Ag3Au3Sn2 [#166] | GGA-PBEsol | density of states within about 0.2 eV of the Fermi level: 0.246 states/eV per atom
B4MoTh [#65] | GGA-PBEsol | volume: 11.1 Å³/atom [measured: volume 11.35 Å³/atom (diffraction)]
BaIr2Mg2 [#123] | GGA-PBEsol | volume: 21.7 Å³/atom
CrGaO6W [#102] | r2SCAN+U | computed band gap: 2.07 eV
Gd3AgGa5 [R32] | r²SCAN | density: 8.06 g/cm³ | energy above competing phases: 26 meV/atom | cohesive energy: 3.88 eV/atom | states at Fermi level: 0.42 per eV per atom
In2SSe [#164], atomically thin sheet, 3 monolayers | PBE+D3(BJ) (remark: doubtful) | surface ionization energy: 5.63 eV
NaNCO [R3m], +1% biaxial strain in the (0001) plane | GGA-PBEsol | elastic constant C13: 19.00 GPa | elastic constant C33: 85.36 GPa | elastic constant C44: 1.30 GPa | energy relative to the unstrained cell: 0.180 meV/atom | mean in-plane stress, positive in tension: 0.373 GPa | Poisson's ratio (Hill average): 0.394
Nb2AsP [Imm2], +0.5% uniaxial strain along [100] | MACE-MPA-0 (machine-learned potential) | energy relative to the unstrained cell: 0.342 meV/atom | uniaxial stress, positive in tension: 1.309 GPa
orthorhombic LaO4Ta | r²SCAN | formation energy: -3.52 eV/atom
As4S3Te3 [#4] | r²SCAN | density: 4.44 g/cm³ | energy above competing phases: 16 meV/atom | cohesive energy: 2.80 eV/atom
CsHgBO3 [C2/c] | HSE | computed least direct gap: 3.59 eV
CdCs2SnTe4 [#121] | HSE | computed band gap: 1.61 eV
Cu3NaO2 [#166] | r²SCAN | static dielectric constant: 7.8
L21 Mn2SiV | r²SCAN | density: 7.03 g/cm³ | energy above competing phases: -39 meV/atom | cohesive energy: 4.35 eV/atom | states at Fermi level: 0.44 per eV per atom
antiperovskite La3InN [Pm-3m] | GGA-PBEsol | density of states within about 0.2 eV of the Fermi level: 0.503 states/eV per atom | Drude plasma energy (mean over directions): 3.601 eV | resistivity times mean free path, ρλ (mean over directions): 19.02 10⁻¹⁶ Ω m²
LuPtSn [F-43m], (111) surface | r2SCAN+rVV10 | surface energy: 1.45 J/m2
alpha-N3Na(100), d_slab = 8.9 Å | optB86b-vdW (remark: doubtful: it includes the strain energy of another functional's geometry) | surface energy: 0.28 J/m2
C3Si2Ta [#119] | DFT-LDA | lowest optical phonon at the zone centre (negative if imaginary): 147.6 cm⁻¹
Au5Ba [#191] | r2SCAN+rVV10 | highest vibration at Γ, without the longitudinal shift: 166 cm⁻¹ | lowest optical vibration: 52 cm⁻¹ | frequency of Ba in step with its own copies: 82 cm⁻¹
P3Y4 [#221] | r²SCAN | volume: 25.3 Å³/atom
fluorite-type AuIn2 | GGA-PBEsol | electron-phonon coupling constant λ: 0.386 | electrons' mean free path at 300 K: 15.55 nm
HoKS2 [#166] | r2SCAN+rVV10 (remark: 4f moments left out) | magnetic moment: 0.00 μB/atom
NaHg2InTe4 [I-42m] | r2SCAN+rVV10 | computed band gap: 0.50 eV
CoP2Rh3 [#115] | r²SCAN | volume: 13.3 Å³/atom
AlNbO4 [#15] | DFT-LDA | transverse speed of sound in a polycrystal: 4.459 km/s | elastic Debye temperature: 709.2 K
Ag2CaS2 [#164] | r²SCAN | volume: 20.7 Å³/atom
Be2(SO4)F2 [Fdd2] | r²SCAN | formation energy: -2.48 eV/atom
Mg2(BO3)F [Pna21] | r2SCAN+U | magnetic moment: 0.00 μB/atom
γ-GeN4Si2 | r²SCAN | depth of absorption at 30.4 nm by TDDFT: 23.6 nm | depth of absorption at 58.4 nm by TDDFT: 5.3 nm | reflectance at 30.4 nm by TDDFT: 1.49 % | reflectance at 58.4 nm by TDDFT: 39.2 %
NaBe(CO3)(OH) [#4] | r2SCAN+rVV10 | computed gap's slope with the logarithm of the volume: -5.11 eV | gap's slope with pressure: 94.7 meV per GPa | computed least direct gap's slope with the logarithm of the volume: -5.84 eV
inverse perovskite OPbSr3 | GGA-PBEsol | longitudinal speed of sound in a polycrystal: 4.016 km/s | transverse speed of sound in a polycrystal: 2.508 km/s | elastic Debye temperature: 274.4 K
Ga2Pd3SbZr3 [#156] | r²SCAN | volume: 20.2 Å³/atom